Simulation summary

rhombohedral Bi in #166 by r2SCAN+rVV10 -> mean linear CTE at 300 K 12.5 ppm/°C, αL (full QHA, 300 K) 14.2 ppm/°C, Gruneisen constant at 300 K 0.99, (∂P/∂T)_V at 300 K 1.1 MPa/K, ZPE-induced relative change in equilibrium volume 0.14 % of volume, volume V at T = 300 K 35.91 Å3/atom; vs experimental value: linear thermal expansion coefficient 13.41 10⁻⁶/K (298 K), Grüneisen parameter 1.14 (298 K, from measured expansion, compressibility, heat capacity), volume 35.38 Å³/atom (diffraction)
Cu₅As in #65 by r2SCAN+rVV10 -> shear modulus 48 GPa, E-modulus 131 GPa
ZrRuAl₂ in #63 by PBEsol -> average volume per atom 17 Å3/atom
Ta₂RhAl₃ in #194 by r2SCAN -> computed energy gap 0.0 eV
Ra4Hf3O10 in I4/mmm by r2SCAN -> mass per unit volume 9.70 g/cm3, decomposition energy (negative if stable) 0 meV per atom, E_coh 6.60 eV atom⁻¹
ZrGe in contact with α-Ga₂O₃(11-20) by r2SCAN with HSE06 band edges (remark: this method failed its lab check) -> Schottky barrier to the conduction band 0.64 eV, Schottky barrier to the valence band 3.99 eV
In₂ZrCl₆ in #162, at 6 GPa by TASK -> computed smallest valence-to-conduction band gap at the same k-point 1.666 eV
Ga7P3As4 in Imm2, Sn substituting for Ga (site 4 of 7), 1 in 14 by PBEsol -> substitution energy E_sub 1.5 eV
CuInO(PO4) in Pnma by r2SCAN -> shortest P–O distance 1.51 Å, shortest Cu–O distance 1.96 Å, shortest In–O distance 2.09 Å
CdZnSi₂P₄ in #82, Ag atom occupying a Zn lattice site by the study of a defect (r2SCAN, against HSE06's band edges) -> formation energy of the defect with the Fermi level at mid-gap, under growth conditions that favour it 0.19 eV, E_form (lowest-energy defect site, midgap EF, growth conditions favouring the defect) 0.19 eV
Sc₂O₂S in #164, uniaxially strained by -4.5% along [0001] by r2SCAN -> frequency of the lowest Γ-point optical mode (negative values denote imaginary frequencies) 207.2 cm⁻¹, directionally averaged lattice thermal conductivity κL at 300 K 17.42 W/(m·K), phonon thermal conductivity perpendicular to the c-axis at 300 K 18.21 W/(m·K), c-axis component of the lattice thermal conductivity tensor at 300 K 15.84 W/(m·K), lattice thermal conductivity (κxx + κyy + κzz)/3 at 300 K with one isotope per element 17.54 W/(m·K)
MgCd₂ZnTe₄ in #82 by HSE06 -> computed energy gap 2.1 eV
AuCl₅ in #63 by r2SCAN+rVV10 -> hole eff. mass (a direction) 1.2 m₀, hole effective mass along the b axis 1.8 m₀
Rh₃Zn₂Sb in #164 by r2SCAN+SOC -> heat of formation -0.5 eV atom⁻¹
AgAlTe₂ in #84 by MACE-MPA-0 (machine-learned potential) -> frequency of the lowest Γ-point optical mode (negative values denote imaginary frequencies) 34.23 cm⁻¹
Rb2Au2Sn in C2/c by r2SCAN -> reflectance dip wavelength 690 nm, reflectance at the local minimum of the reflection spectrum 45 %